Within r2SCAN+U, potassium lead neptunium chloride (KPbNpCl6) (P-31c) is found to have an energy above hull (E_hull) of 52 meV per atom and a crystal density of 3.73 g/cm^3. Within r2SCAN+U, NpV2PoO8 (Cm) (remark: One compound that might be among its lowest competing phases, V2Po4O9 (structure by analogy, space group Pnma, with 120 atoms in its primitive cell), went uncalculated, so the energy above the hull may be too low) is found to have an energy above hull (E_hull) of 83 meV per atom. SrPtCl6 (R-3m) was studied in r2SCAN+rVV10, where its energy above hull (E_hull) equals 68 meV per atom, its cohesion energy equals 3.48 eV/atom, its crystal density equals 4.09 g/cm^3 and its ΔEf with SOC equals -1.490 eV/atom. Experimentally, AuI (P42/ncm) has a cohesive energy of 501 kJ/mol, or 2.6 eV per atom (heats of formation), a density of 8.25 g/cm³ (293 K, pycnometry) and a formation enthalpy of 0 eV/atom (powder, 298.15 K, evaluated thermochemical table). Within r2SCAN+rVV10, gold iodide (AuI) (P4_2/ncm) is found to have an energy above hull (E_hull) of 4 meV per atom, a cohesion energy of 2.66 eV/atom, a crystal density of 8.43 g/cm^3 and a ΔEf with SOC of 0.005 eV/atom. CuFeAsO6 (C2/c) was studied in r2SCAN+U, where its energy above hull (E_hull) equals 137 meV per atom and its crystal density equals 5.47 g/cm^3. C15H11CrNO3 (P-1) was studied in r2SCAN+rVV10, where its energy above hull (E_hull) equals 268 meV per atom, its cohesion energy equals 5.30 eV/atom and its crystal density equals 1.64 g/cm^3. neodymium uranium bromide (NdUBr6) (Amm2) was studied in r2SCAN+rVV10 (remark: 4f levels left out), where its energy above hull (E_hull) equals 0.0 meV per atom, its crystal density equals 5.99 g/cm^3 and its total magnetization excluding 4f moments equals 3 μB per formula unit. Tl6I5Cl (C2/m) was studied in r2SCAN+rVV10, where its energy above hull (E_hull) equals 29 meV per atom, its cohesion energy equals 2.67 eV/atom, its crystal density equals 6.55 g/cm^3 and its ΔEf with SOC equals -0.692 eV/atom. YScCF2 (P3m1) was studied in r²SCAN, where its energy above hull (E_hull) equals 61 meV per atom, its cohesion energy equals 6.16 eV/atom and its crystal density equals 4.59 g/cm^3. Ba2MnSi2O7 (P42/mnm) was studied in r2SCAN+U, where its energy above hull (E_hull) equals 7 meV per atom and its crystal density equals 4.40 g/cm^3. Within r²SCAN, FrNpF6 (R-3) is found to have an energy above hull (E_hull) of 0.0 meV per atom and a crystal density of 5.94 g/cm^3. Within r2SCAN+rVV10, potassium platinum arsenide (K2PtAs2) (Cmcm) is found to have an energy above hull (E_hull) of 8 meV per atom, a cohesion energy of 3.41 eV/atom, a crystal density of 5.15 g/cm^3 and a ΔEf with SOC of -0.581 eV/atom.